Calculated properties

Crystal & Space group & System & Method & Volume [Å³/atom] & observed \\
\hline
As$_{2}$In$_{3}$N & P3m1, no. 156 & at a pressure of 1 GPa & DFT (r2SCAN) & 23.6 & - \\
geikielite (MgO$_{3}$Ti) & R$\bar{3}$, no. 148 & - & B1WC & 10.0 & volume 10.25 Å³/atom (diffraction) \\